Calculated properties

## beryllium monoxide (BeO) (P6₃mc)
evGW0 from r2SCAN results
least direct gap by evGW0: 11.48 eV
observed: BeO (wurtzite, P63mc): band gap 10.6 eV

## disodium ditungstate (Na₂W₂O₇) (Cmce)
evGW0 from r2SCAN results
least direct gap by evGW0: 6.75 eV